Simulation summary

r2SCAN+U run on Cl6MnTl2 in No. 82 finished: formation energy per atom = -1.14 eV atom⁻¹
r²SCAN run on KYGe4 in R-3m finished: V/N = 25.4 Å3/atom
r²SCAN run on AsCr2GeO8 in No. 44 finished: mass per unit volume = 5.57 g/cm³, E_compound − E_competing phases = 6 meV/atom, cohesive energy = 4.93 eV atom⁻¹
r²SCAN run on BaLu2O4 in P21/m finished: formation energy per atom = -3.53 eV atom⁻¹
r²SCAN run on D022 niobium trialuminide in No. 139 finished: net magnetic moment μ = 0.00 μB/atom
GGA-PBE run on B2Be5Ca4N8 in No. 1, NM calculation finished: V/N = 10.8 Å3/atom
PET-OMAD-S (machine-learned potential) run on B2 ruthenium monosilicide finished: polycrystalline longitudinal sound velocity = 6.784 km/s, vt (polycrystal) = 3.610 km/s, θD from elastic constants = 520.2 K
GGA-PBEsol run on rorisite (CaClF) in No. 129, (001) in-plane biaxial strain of -1.5% finished: lowest optical-branch frequency at the BZ center (negative for an imaginary mode) = 145.9 1/cm, average κL at 300 K = 4.168 W/m-K, basal-plane (⊥ c) lattice thermal conductivity at T = 300 K = 5.127 W/m-K, κL,c(300 K) = 2.251 W/m-K, average κL at 300 K (isotopically pure) = 4.225 W/m-K
r²SCAN run on Na5FeO3 in Cm finished: calculated VBM–CBM gap = 0.13 eV
r²SCAN run on Ir4YYb in No. 216 finished: formation energy per atom = -0.81 eV atom⁻¹
r2SCAN+U run on Rb2CaVF6 in Fm-3m finished: shear modulus of elasticity = 34 GPa, Young's modulus = 87 GPa
revPBE run on CNNbW in No. 156 finished: near-Fermi-level density of states (DOS, window half-width ≈ 0.2 eV) = 0.260 states/eV per atom, ⟨vF⟩ = 3.791 10⁵ m/s
r2SCAN+rVV10 run on Sn3(PO4)F3 in R3 finished: formation energy per atom = -2.21 eV atom⁻¹
r2SCAN+rVV10, from the Fermi surface run on La3Sb5Ti in No. 193 finished: ⟨ωp⟩ = 3.07 eV
r²SCAN run on CdTi in No. 129, (001) in-plane biaxial strain of +2% finished: V/N = 19.1 Å3/atom; vs lab value: unstrained CdTi (P4/nmm): volume = 18.88 Å³/atom (diffraction)
GGA-PBE run on AlMnPt2 in No. 139 finished: V/N = 14.8 Å3/atom